CeLa₃Na₄Se₈ in R3̄m by r2SCAN+rVV10 => volume 27.9 Å³ per atom
Ca₃SiO₅ in P6₃mc by r2SCAN meta-GGA => volume 13.6 Å³ per atom [expt.: Ca3SiO5 (Cm): volume = 13.36 Å³/atom (diffraction)]
Hf₀.₂₅Zr₀.₇₅CuSi₂ in P4/nmm, random-alloy phase by r2SCAN meta-GGA => volume 15.4 Å³ per atom
LaSe2F in P-1 by r2SCAN meta-GGA => volume 23.9 Å³ per atom
AlP₃N₃HBr₄Cl₆ in P1̄ by r2SCAN+rVV10 => volume 24.4 Å³ per atom
Sc2Ti2O7 in Fd-3m by OFR2 => volume 10.6 Å³ per atom
Ba2SnTe3 in C2/c by GGA-PBEsol => volume 39.1 Å³ per atom
AlB₃N₄ in P4̄m2, at 3 GPa by BLYP => volume 7.1 Å³ per atom
CrMnBa₂O₆ in C2/m by r2SCAN+U => volume 13.7 Å³ per atom
TaK₂SbO₆ in Fm3̄m by r2SCAN meta-GGA => volume 12.6 Å³ per atom
GaPd₃Ca₂ in R3̄m by r2SCAN meta-GGA => volume 18.7 Å³ per atom
GaNi₂Sc₄Ge₄ in C2/m by r2SCAN meta-GGA => volume 16.7 Å³ per atom
Mg3PdAu2 in P4/mmm by r2SCAN meta-GGA => volume 16.9 Å³ per atom
Cs₃SbO₄ in Imm2 by r2SCAN meta-GGA (remark: doubtful: two programs disagree under PBEsol) => volume 26.5 Å³ per atom
MgHgO2 in R-3m, +2.4% uniaxial strain along [0001] by GGA-PBEsol => volume 13.5 Å³ per atom
Sb₂Te₂S in Pnma by r2SCAN+rVV10 => volume 29.9 Å³ per atom
Ba5In4Te4S7 in Imm2 by r2SCAN+rVV10 => volume 31.6 Å³ per atom [expt.: volume = 31.43 Å³/atom (293 K, diffraction)]
Pt₃Te₈ in R3̄ by r2SCAN+rVV10 => volume 25.1 Å³ per atom
YSm₂Na₃S₆ in C2/m by r2SCAN meta-GGA => volume 23.4 Å³ per atom
apatite-type La₃Ba₂Si₃O₁₂F by r2SCAN meta-GGA => volume 15.1 Å³ per atom
MoNiP in Pnma by r2SCAN meta-GGA => volume 12.2 Å³ per atom [expt.: MoNiP (P-62m): volume = 12.24 Å³/atom (diffraction)]
CdMnSnCl6 in P-31c by r2SCAN+U+rVV10 => volume 25.6 Å³ per atom
GaAlIn₂Se₆ in P1 by PET-OMat-S (machine-learned potential) => volume 28.6 Å³ per atom
HgLi₂Br₄ in Fmm2 by r2SCAN+SOC => volume 29.2 Å³ per atom
Li2CdGeSe2S2 in P1 by HSE06 hybrid DFT => volume 23.2 Å³ per atom
W₄Al in I4/m by BLYP => volume 16.5 Å³ per atom
ZnNi₆ in R3̄ by r2SCAN meta-GGA => volume 10.8 Å³ per atom
zeta-Nb₂O₅, no spin by r2SCAN+U+rVV10 => volume 11.9 Å³ per atom [expt.: Nb2O5 (C2/c): volume = 11.91 Å³/atom (diffraction)]
Rh in P63/mmc, +1% biaxial strain in the (0001) plane by PET-OMat-S (machine-learned potential) => volume 14.2 Å³ per atom [expt.: unstrained Rh (Fm-3m): volume = 13.75 Å³/atom (diffraction)]
Rb₂K₂CsF₅ in C2/m by PET-MAD-S 1.6+D3(BJ) (machine-learned potential) => volume 21.4 Å³ per atom
Sn₂Ti in I4/mmm by r2SCAN meta-GGA => volume 22.8 Å³ per atom
LiH₃S₂ in C2/m by r2SCAN+rVV10 => volume 16.3 Å³ per atom